Simulation summary

Sr2Hf7O16 (R-3) by Boltzmann equation in r2SCAN => proportion of κL due to wave-like phonon tunnelling at room temperature (Boltzmann equation, r2SCAN) 11.00 %, max/min LTC anisotropy at room temperature (DFT-r2SCAN + BTE) 1.22, minimum over directions of the lattice thermal conductivity κl at room temperature from r2SCAN Boltzmann transport 5.45 W/(m·K), mean phonon Γ/ω at room temperature (r2SCAN BTE) 2.36 %, average lattice thermal conductivity at room temperature from the Boltzmann transport equation with r2SCAN 5.84 W/(m·K), mean phonon thermal conductivity κph at room temperature and 20 nm grain size calculated with the r2SCAN functional 2.47 W/(m·K)
SrZnO2 (Pnma) by Boltzmann equation in r2SCAN => proportion of κL due to wave-like phonon tunnelling at room temperature (Boltzmann equation, r2SCAN) 6.28 %, max/min LTC anisotropy at room temperature (DFT-r2SCAN + BTE) 1.67, κ_lat along the lowest-conductivity axis (T = 300 K, r²SCAN) 3.90 W/(m·K), mean phonon Γ/ω at room temperature (r2SCAN BTE) 2.70 %, average lattice thermal conductivity at room temperature from the Boltzmann transport equation with r2SCAN 5.23 W/(m·K)
Mg2TeSe (P-4m2) by Boltzmann equation in r2SCAN => proportion of κL due to wave-like phonon tunnelling at room temperature (Boltzmann equation, r2SCAN) 0.26 %, max/min LTC anisotropy at room temperature (DFT-r2SCAN + BTE) 1.23, minimum over directions of the lattice thermal conductivity κl at room temperature from r2SCAN Boltzmann transport 12.74 W/(m·K), mean phonon Γ/ω at room temperature (r2SCAN BTE) 0.69 %, directionally averaged lattice contribution to the thermal conductivity at room temperature (DFT, r2SCAN) 14.7 W/(m·K)
BiInTe (Pnma) by Boltzmann equation in r2SCAN+rVV10 => proportion of κL due to wave-like phonon tunnelling at room temperature (Boltzmann equation, r2SCAN) 2.00 %, max/min LTC anisotropy at room temperature (DFT-r2SCAN + BTE) 3.66, minimum over directions of the lattice thermal conductivity κl at room temperature from r2SCAN Boltzmann transport 1.15 W/(m·K), mean phonon Γ/ω at room temperature (r2SCAN BTE) 1.00 %, average lattice thermal conductivity at room temperature from the Boltzmann transport equation with r2SCAN 2.40 W/(m·K)
BS (C2/m) by Boltzmann equation in r2SCAN+rVV10 => proportion of κL due to wave-like phonon tunnelling at room temperature (Boltzmann equation, r2SCAN) 0.13 %, max/min LTC anisotropy at room temperature (DFT-r2SCAN + BTE) 37.41, κ_lat along the lowest-conductivity axis (T = 300 K, r2SCAN+rVV10) 5.45 W/(m·K), r2SCAN+vdW average phonon linewidth-to-frequency ratio at room temperature 0.3 %, average lattice thermal conductivity at room temperature from the Boltzmann transport equation with r2SCAN 106.70 W/(m·K)
Zn2TeSe (R3m) by Boltzmann equation in r2SCAN+rVV10 => proportion of κL due to wave-like phonon tunnelling at room temperature (Boltzmann equation, r2SCAN) 0.70 %, max/min LTC anisotropy at room temperature (DFT-r2SCAN + BTE) 1.06, minimum over directions of the lattice thermal conductivity κl at room temperature from r2SCAN Boltzmann transport 11.59 W/(m·K), mean phonon Γ/ω at room temperature (r2SCAN BTE) 1.05 %, average lattice thermal conductivity at room temperature from the Boltzmann transport equation with r2SCAN 12.08 W/(m·K), average lattice thermal conductivity at room temperature for a grain size of 20 nm (r2SCAN+rVV10) 2.99 W/(m·K)
Hf(CN2)2 (Pbcn) by Boltzmann equation in r2SCAN => proportion of κL due to wave-like phonon tunnelling at room temperature (Boltzmann equation, r2SCAN) 18.47 %, max/min LTC anisotropy at room temperature (DFT-r2SCAN + BTE) 1.92, minimum over directions of the lattice thermal conductivity κl at room temperature from r2SCAN Boltzmann transport 1.44 W/(m·K), mean phonon Γ/ω at room temperature (r2SCAN BTE) 3.59 %, directionally averaged lattice contribution to the thermal conductivity at room temperature (DFT, r2SCAN) 1.9 W/(m·K)
Lu2O2(O2) (C2/m) by Boltzmann equation in r2SCAN => proportion of κL due to wave-like phonon tunnelling at room temperature (Boltzmann equation, r2SCAN) 0.75 %, r2SCAN anisotropy ratio (max/min) of the lattice thermal conductivity κL at room temperature 1.2, κ_lat along the lowest-conductivity axis (T = 300 K, r²SCAN) 18.12 W/(m·K), mode-averaged phonon linewidth normalized by frequency at room temperature with the r2SCAN meta-GGA 1.1 %, average lattice thermal conductivity at room temperature from the Boltzmann transport equation with r2SCAN 20.81 W/(m·K)
ZnO (P63mc) by Boltzmann equation in r2SCAN => proportion of κL due to wave-like phonon tunnelling at room temperature (Boltzmann equation, r2SCAN) 0.83 %, max/min LTC anisotropy at room temperature (DFT-r2SCAN + BTE) 1.01, minimum over directions of the lattice thermal conductivity κl at room temperature from r2SCAN Boltzmann transport 36.95 W/(m·K), mean phonon Γ/ω at room temperature (r2SCAN BTE) 0.75 %, average lattice thermal conductivity at room temperature from the Boltzmann transport equation with r2SCAN 37.09 W/(m·K) [measured: ZnO (wurtzite, P63mc): thermal conductivity 60 W/(m K) (300 K)]
BiGaO3 (Pcca) by Boltzmann equation in r2SCAN => proportion of κL due to wave-like phonon tunnelling at room temperature (Boltzmann equation, r2SCAN) 15.58 %, max/min LTC anisotropy at room temperature (DFT-r2SCAN + BTE) 2.16, minimum over directions of the lattice thermal conductivity κl at room temperature from r2SCAN Boltzmann transport 1.86 W/(m·K), mean phonon Γ/ω at room temperature (r2SCAN BTE) 2.81 %, average lattice thermal conductivity at room temperature from the Boltzmann transport equation with r2SCAN 2.99 W/(m·K)
Li2CdSnTe4 (I-4) by Boltzmann equation in r2SCAN => proportion of κL due to wave-like phonon tunnelling at room temperature (Boltzmann equation, r2SCAN) 1.41 %, max/min LTC anisotropy at room temperature (DFT-r2SCAN + BTE) 1.18, minimum over directions of the lattice thermal conductivity κl at room temperature from r2SCAN Boltzmann transport 2.95 W/(m·K), mean phonon Γ/ω at room temperature (r2SCAN BTE) 2.47 %, directionally averaged lattice contribution to the thermal conductivity at room temperature (DFT, r2SCAN) 3.1 W/(m·K)
InGa3N4 (Cmc21) by Boltzmann equation in r2SCAN => proportion of κL due to wave-like phonon tunnelling at room temperature (Boltzmann equation, r2SCAN) 0.00 %, max/min LTC anisotropy at room temperature (DFT-r2SCAN + BTE) 1.15, minimum over directions of the lattice thermal conductivity κl at room temperature from r2SCAN Boltzmann transport 64.29 W/(m·K), mean phonon Γ/ω at room temperature (r2SCAN BTE) 0.30 %, directionally averaged lattice contribution to the thermal conductivity at room temperature (DFT, r2SCAN) 70.5 W/(m·K) [measured: In0.25Ga0.75N (alloy, P63mc): thermal conductivity 2.8 W/(m K) (film, 608 nm, 295 K, time-domain thermoreflectance)]
In2TeO6 (P321) by Boltzmann equation in r2SCAN => proportion of κL due to wave-like phonon tunnelling at room temperature (Boltzmann equation, r2SCAN) 4.70 %, max/min LTC anisotropy at room temperature (DFT-r2SCAN + BTE) 1.05, minimum over directions of the lattice thermal conductivity κl at room temperature from r2SCAN Boltzmann transport 8.16 W/(m·K), mean phonon Γ/ω at room temperature (r2SCAN BTE) 1.16 %, directionally averaged lattice contribution to the thermal conductivity at room temperature (DFT, r2SCAN) 8.28 W/(m·K)
HgZnTe2 (P-4m2) by Boltzmann equation in r2SCAN => proportion of κL due to wave-like phonon tunnelling at room temperature (Boltzmann equation, r2SCAN) 3.80 %, max/min LTC anisotropy at room temperature (DFT-r2SCAN + BTE) 1.54, minimum over directions of the lattice thermal conductivity κl at room temperature from r2SCAN Boltzmann transport 1.20 W/(m·K), mean phonon Γ/ω at room temperature (r2SCAN BTE) 3.67 %, average lattice thermal conductivity at room temperature from the Boltzmann transport equation with r2SCAN 1.63 W/(m·K)
TaBO4 (I41/amd) by Boltzmann equation in r2SCAN => proportion of κL due to wave-like phonon tunnelling at room temperature (Boltzmann equation, r2SCAN) 1.00 %, max/min LTC anisotropy at room temperature (DFT-r2SCAN + BTE) 1.21, minimum over directions of the lattice thermal conductivity κl at room temperature from r2SCAN Boltzmann transport 43.14 W/(m·K), mean phonon Γ/ω at room temperature (r2SCAN BTE) 0.60 %, directionally averaged lattice contribution to the thermal conductivity at room temperature (DFT, r2SCAN) 46.1 W/(m·K)
MgAl2O4 spinel (Fd-3m) by Boltzmann equation in r2SCAN+rVV10 => proportion of κL due to wave-like phonon tunnelling at room temperature (Boltzmann equation, r2SCAN) 3.33 %, max/min LTC anisotropy at room temperature (DFT-r2SCAN + BTE) 1.00, minimum over directions of the lattice thermal conductivity κl at room temperature from r2SCAN Boltzmann transport 37.03 W/(m·K), mean phonon Γ/ω at room temperature (r2SCAN BTE) 0.74 %, mean phonon thermal conductivity κph at room temperature calculated using r2SCAN with van der Waals corrections 37.03 W/(m·K) [measured: thermal conductivity 15 W/(m K) (ceramic)]
AgZn2InTe4 (I-42m) by Boltzmann equation in r2SCAN => proportion of κL due to wave-like phonon tunnelling at room temperature (Boltzmann equation, r2SCAN) 2.00 %, max/min LTC anisotropy at room temperature (DFT-r2SCAN + BTE) 1.07, minimum over directions of the lattice thermal conductivity κl at room temperature from r2SCAN Boltzmann transport 3.58 W/(m·K), mean phonon Γ/ω at room temperature (r2SCAN BTE) 1.70 %, directionally averaged lattice contribution to the thermal conductivity at room temperature (DFT, r2SCAN) 3.8 W/(m·K)